rubidium nickel bromide (Rb2NiBr5) [No. 107] by PBEsol+DMFT -> largest lasting moment of a d shell in the paramagnet 1.081 μB, largest instantaneous moment of a d shell 1.432 μB
simple hexagonal germanium by PBEsol -> volume 18.4 Å³/atom; vs lab value: Ge (Fd-3m): volume 22.64 Å³/atom (298 K, diffraction)
Li2VP2O7 [No. 2] by r2SCAN+U -> nearest neighbours (P–O) 1.52 Å, nearest neighbours (Li–O) 1.89 Å, nearest neighbours (V–O) 2.11 Å
MgCd5Se4Te2 [P3m1] by PBEsol -> calculated widest gap near the Fermi level 0.214 eV, calculated gap between filled and empty levels 0.214 eV